Computed values

Crystal	Space group	Theory	Sommerfeld coefficient [mJ/(mol K²)]	experiment
NaSn₂As₂	R-3m	PBEsol with the coupling to phonons	6.76	Sommerfeld coefficient = 3.97 mJ/(mol K²) (by relaxation calorimetry, on single crystals)
SnTaS₂	P-6m2	PBEsol with the coupling to phonons	3.46	SnTaS2 (P63/mmc): Sommerfeld coefficient = 4.44 mJ/(mol K²) (at a low temperature, from the heat capacity, on a single crystal)